First-principles data

Calculations on Cu₂ICl [P4̄m2] with DFT (PBEsol) yield a mean atomic volume of 22.3 Å3/atom.

With rev-vdW-DF2, we obtain for PdICl [P2₁/c] a mean atomic volume of 27.3 Å3/atom.

With DFT (r2SCAN), we obtain for Be₂Os(CN)₆ [Immm] a mean atomic volume of 18.8 Å3/atom.

With DFT (r2SCAN), we obtain for Ti₄Al₂CN [P3̄m1] a mean atomic volume of 13.5 Å3/atom.

With DFT (r2SCAN), we obtain for CaLaH5 [R3m] a mean atomic volume of 12.1 Å3/atom.

With DFT (r2SCAN), we obtain for Cu₃Mg₄ZrO₁₂ [Im3̄] a mean atomic volume of 9.9 Å3/atom.

Calculations on L12 Pt₃Sn (at 3 GPa) with PET-OMAD-S (machine-learned potential) yield a mean atomic volume of 15.8 Å3/atom. Measurements on Pt3Sn (Pm-3m) at ambient pressure find a volume of 16.00 Å³/atom (diffraction).

With DFT (PBE), we obtain for LiSr(O₂)₃ [R3̄] a mean atomic volume of 11.8 Å3/atom.